HSE06 hybrid DFT run on Tl3Bi2I9 (P-3m1) finished: computed band gap = 2.38 eV
DFT (PBEsol) run on CaMg2As2 (P-3m1) finished: lowest optical phonon at the zone centre (negative if imaginary) = 110.7 cm⁻¹, mean lattice thermal conductivity at 300 K = 5.814 W/(m K), lattice thermal conductivity across the c axis at 300 K = 6.064 W/(m K), lattice thermal conductivity along the c axis at 300 K = 5.312 W/(m K), mean lattice thermal conductivity at 300 K with a single isotope of each element = 5.879 W/(m K)
r2SCAN meta-GGA run on Cu2Se3S (P2_1) finished: net magnetic moment = 0.00 μB/atom
DFT (PBEsol) run on InAlP2 (P-4m2), under uniaxial strain of -3.6% in the [100] direction, other dimensions fixed finished: energy relative to the unstrained cell = 13.25 meV/atom, uniaxial stress, positive in tension = -5.268 GPa
PBEsol, quasi-harmonic to first order run on MoAlB MAB phase (Cmcm) finished: mean linear thermal expansion at 300 K by PBEsol = 7.0 10⁻⁶/K, mean linear thermal expansion from 300 to 1000 K by PBEsol = 8.3 10⁻⁶/K, mean Grüneisen parameter at 300 K by PBEsol = 1.62, thermal pressure coefficient at 300 K by PBEsol = 4.51 MPa/K; vs lab value: linear thermal expansion coefficient = 9.5 10⁻⁶/K (polycrystal, 298 to 1573 K, push-rod dilatometry)
DFT-LDA run on YScGa2N4 (P4mm) finished: volume = 11.1 Å³/atom
r2SCAN meta-GGA run on Pd3In (Pm-3m) finished: net magnetic moment = 0.00 μB/atom
HSE06 hybrid DFT run on LiPS3 (C2/m) finished: computed least direct gap = 3.24 eV